When orthorhombic MnNiLiO4 (space group Imma, no. 74) is calculated with r2SCAN, the largest atomic magnetic moment is 2.49 Bohr magnetons, the net magnetization is 0.18 T and the energy of the lowest non-ferromagnetic order relative to the ferromagnetic state is -6 meV per magnetic atom.
Experiment gives MnGe (P213) an ordered moment of 1.81 μB (B20, for Mn, neutron powder diffraction) and a saturation moment per atom of 1 μB (cubic B20 (FeSi type), ceramic, high-field magnetisation). When MnGe (space group P213) is calculated with r2SCAN, the largest atomic magnetic moment is 3.19 Bohr magnetons, the net magnetization is 0.00 T, the abs(P(EF)) is 0.0 % and the energy of the lowest non-ferromagnetic order relative to the ferromagnetic state is -19 meV per magnetic atom.
We ran r2SCAN+U on orthorhombic Fe4CaO6 (space group Cmcm, no. 63) (remark: the magnetic order is undecided) and found that its largest atomic magnetic moment is 3.88 Bohr magnetons, its net magnetization is 0.00 T and its energy of the lowest non-ferromagnetic order relative to the ferromagnetic state is -84 meV per magnetic atom.
When MnFe4Al8 (space group I4/mmm) is calculated with r2SCAN, the largest atomic magnetic moment is 3.92 Bohr magnetons, the net magnetization is 0.68 T, the abs(P(EF)) is 50 % and the energy of the lowest non-ferromagnetic order relative to the ferromagnetic state is 20.4 meV per magnetic atom.
We ran r2SCAN on triclinic Al11Mn2W2 (space group P-1, no. 2) and found that its largest atomic magnetic moment is 1.45 Bohr magnetons, its net magnetization is 0.00 T, its abs(P(EF)) is 0.0 % and its energy of the lowest non-ferromagnetic order relative to the ferromagnetic state is -34 meV per magnetic atom.
When Rb2MgCrCl6 (space group I4/mmm) is calculated with r2SCAN+U+rVV10, the largest atomic magnetic moment is 3.45 Bohr magnetons, the net magnetization is 0.19 T and the energy of the lowest non-ferromagnetic order relative to the ferromagnetic state is 1 meV per magnetic atom.
We ran r2SCAN+U on monoclinic VMnSiO5 (space group Cc, no. 9) and found that its largest atomic magnetic moment is 4.12 Bohr magnetons, its net magnetization is 0.00 T and its energy of the lowest non-ferromagnetic order relative to the ferromagnetic state is -40 meV per magnetic atom.
When monoclinic Ga3Y5 (space group C2/m, no. 12) is calculated with r2SCAN, the largest atomic magnetic moment is 0.04 Bohr magnetons, the net magnetization is 0.02 T and the abs(P(EF)) is 15 %.
We ran HSE06 on monoclinic FeFrF3 (space group C2/c, no. 15) and found that its largest atomic magnetic moment is 3.44 Bohr magnetons, its net magnetization is 0.46 T and its energy of the lowest non-ferromagnetic order relative to the ferromagnetic state is 0.0 meV per magnetic atom.
When rhombohedral CrAlLi2O4 (space group R-3m, no. 166) is calculated with HSE06, the largest atomic magnetic moment is 2.40 Bohr magnetons, the net magnetization is 0.00 T and the energy of the lowest non-ferromagnetic order relative to the ferromagnetic state is -85 meV per magnetic atom.
When dittmarite-type KNiPO4·H2O is calculated with r2SCAN+U, the largest atomic magnetic moment is 1.71 Bohr magnetons, the net magnetization is 0.00 T and the energy of the lowest non-ferromagnetic order relative to the ferromagnetic state is -3 meV per magnetic atom.
When orthorhombic Fe4O3F5 (space group Cmcm, no. 63) is calculated with r2SCAN+U, the largest atomic magnetic moment is 3.93 Bohr magnetons, the net magnetization is 0.09 T and the energy of the lowest non-ferromagnetic order relative to the ferromagnetic state is -156 meV per magnetic atom.
When K5Ni2F12 (space group R-3m) is calculated with r2SCAN+U (remark: the magnetic order is undecided), the largest atomic magnetic moment is 0.59 Bohr magnetons, the net magnetization is 0.04 T, the abs(P(EF)) is 100 % and the energy of the lowest non-ferromagnetic order relative to the ferromagnetic state is 1 meV per magnetic atom.
When Ba2SrSnN (space group P4/mmm) is calculated with PBEsol (remark: the magnetic order is undecided), the largest atomic magnetic moment is 0.26 Bohr magnetons, the net magnetization is 0.02 T, the abs(P(EF)) is 19 % and the energy of the lowest non-ferromagnetic order relative to the ferromagnetic state is 0.0 meV per magnetic atom.
When monoclinic CuLaRaTlO5 (space group P2_1, no. 4) is calculated with r2SCAN, the largest atomic magnetic moment is 0.50 Bohr magnetons, the net magnetization is 0.00 T and the energy of the lowest non-ferromagnetic order relative to the ferromagnetic state is -80.8 meV per magnetic atom.
We ran r2SCAN+U on monoclinic ThFeI5Br (space group C2/m, no. 12) and found that its largest atomic magnetic moment is 3.60 Bohr magnetons, its net magnetization is 0.00 T and its energy of the lowest non-ferromagnetic order relative to the ferromagnetic state is -2 meV per magnetic atom.
When monoclinic Ca4FeCoC4N4 (space group C2/m, no. 12) is calculated with r2SCAN, the largest atomic magnetic moment is 2.04 Bohr magnetons, the net magnetization is 0.17 T, the abs(P(EF)) is 83 % and the energy of the lowest non-ferromagnetic order relative to the ferromagnetic state is 11.9 meV per magnetic atom.
We ran r2SCAN+U on tetragonal TcCr2O6 (space group P4_2/mnm, no. 136) and found that its largest atomic magnetic moment is 2.31 Bohr magnetons, its net magnetization is 0.90 T, its abs(P(EF)) is 100 % and its energy of the lowest non-ferromagnetic order relative to the ferromagnetic state is 16 meV per magnetic atom.
When TiBr3 (space group P-1) is calculated with r2SCAN+rVV10, the largest atomic magnetic moment is 0.83 Bohr magnetons, the net magnetization is 0.00 T and the energy of the lowest non-ferromagnetic order relative to the ferromagnetic state is -5 meV per magnetic atom.
When hexagonal PtCeSi (space group P6_3/mmc, no. 194) is calculated with r2SCAN, the largest atomic magnetic moment is 0.82 Bohr magnetons, the net magnetization is 0.00 T, the abs(P(EF)) is 0.0 % and the energy of the lowest non-ferromagnetic order relative to the ferromagnetic state is -13 meV per magnetic atom.
We ran r2SCAN on orthorhombic technetium tetrafluoride (TcF4) (space group Cmce, no. 64) and found that its largest atomic magnetic moment is 1.56 Bohr magnetons, its net magnetization is 0.00 T and its energy of the lowest non-ferromagnetic order relative to the ferromagnetic state is -43 meV per magnetic atom.
We ran r2SCAN on monoclinic CoCuSmCaO6 (space group Cm, no. 8) (remark: 4f moments left out) and found that its largest atomic magnetic moment is 0.92 Bohr magnetons, its net magnetization is 0.00 T and its energy of the lowest non-ferromagnetic order relative to the ferromagnetic state is -4 meV per magnetic atom.
We ran r2SCAN+U on tetragonal AlNi2LiO4 (space group I4/mmm, no. 139) and found that its largest atomic magnetic moment is 1.64 Bohr magnetons, its net magnetization is 0.00 T and its energy of the lowest non-ferromagnetic order relative to the ferromagnetic state is -115.7 meV per magnetic atom.
When Gd6OsBi2 (space group P-62m) is calculated with r2SCAN+rVV10 (remark: the magnetic order is undecided), the largest atomic magnetic moment is 7.49 Bohr magnetons, the net magnetization is 2.16 T, the abs(P(EF)) is 30 % and the energy of the lowest non-ferromagnetic order relative to the ferromagnetic state is 63 meV per magnetic atom.
When cubic CoNi3O4 (space group Pm-3m, no. 221) is calculated with r2SCAN, the largest atomic magnetic moment is 2.50 Bohr magnetons, the net magnetization is 0.00 T and the energy of the lowest non-ferromagnetic order relative to the ferromagnetic state is -257 meV per magnetic atom.
When tetragonal NiAcLaO4 (space group I4mm, no. 107) is calculated with r2SCAN+U+rVV10, the largest atomic magnetic moment is 1.60 Bohr magnetons, the net magnetization is 0.00 T and the energy of the lowest non-ferromagnetic order relative to the ferromagnetic state is -129 meV per magnetic atom.
Experimentally, YCrO3 (Pnma) has an ordered moment of 3 μB (orthorhombic perovskite, for Cr, neutron diffraction). We ran PBE+U on YCrO3 (space group Pnma) and found that its largest atomic magnetic moment is 2.41 Bohr magnetons, its net magnetization is 0.00 T and its energy of the lowest non-ferromagnetic order relative to the ferromagnetic state is -13 meV per magnetic atom.
When Sr2IrN2 (space group I4/mmm) is calculated with r2SCAN, the largest atomic magnetic moment is 0.21 Bohr magnetons, the net magnetization is 0.00 T, the abs(P(EF)) is 0.0 % and the energy of the lowest non-ferromagnetic order relative to the ferromagnetic state is -4.9 meV per magnetic atom.
When tetragonal ZnPdMn (space group I4mm, no. 107) is calculated with r2SCAN, the largest atomic magnetic moment is 4.00 Bohr magnetons, the net magnetization is 1.11 T, the abs(P(EF)) is 3 % and the energy of the lowest non-ferromagnetic order relative to the ferromagnetic state is 67.2 meV per magnetic atom.
When hexagonal U2Na3Sb4 (space group P6_3/mcm, no. 193) is calculated with PBE, the largest atomic magnetic moment is 2.66 Bohr magnetons, the net magnetization is 0.30 T, the abs(P(EF)) is 48 % and the energy of the lowest non-ferromagnetic order relative to the ferromagnetic state is 31 meV per magnetic atom.
When LiTiCl3 (space group F222) is calculated with r2SCAN+U+rVV10, the largest atomic magnetic moment is 1.54 Bohr magnetons, the net magnetization is 0.00 T and the energy of the lowest non-ferromagnetic order relative to the ferromagnetic state is -26.3 meV per magnetic atom.
We ran r2SCAN on Eu2BeSiF2 (space group R3m) (remark: the magnetic order is undecided) and found that its largest atomic magnetic moment is 6.64 Bohr magnetons, its net magnetization is 1.52 T, its abs(P(EF)) is 96 % and its energy of the lowest non-ferromagnetic order relative to the ferromagnetic state is 1 meV per magnetic atom.